{"formula": "wurtzite InSb", "experiment": "InSb (phase not stated): static permittivity 17.9 (77 K)", "xc": "HSE06+D3", "ε(0)": 13.8}
{"formula": "TiSiO₄", "sg": "F4̄3m, no. 216", "experiment": "Ti0.5Si0.5O2 (alloy): static permittivity 23 (sol-gel film calcined at 600 C, 0.5 kHz to 13 MHz, approximate)", "xc": "DFT-PBE", "ε(0)": 5.0}
{"formula": "Zn₂(TeO₃)Cl₂", "sg": "P2₁/m, no. 11", "xc": "r2SCAN+rVV10", "ε(0)": 14.1}
{"formula": "BaSiO₃", "sg": "Amm2, no. 38", "experiment": "BaSiO3 (P212121): static permittivity 11.1 (polycrystal, 92.4% dense, Hakki-Coleman resonator)", "xc": "DFT-PBEsol", "ε(0)": 11.9}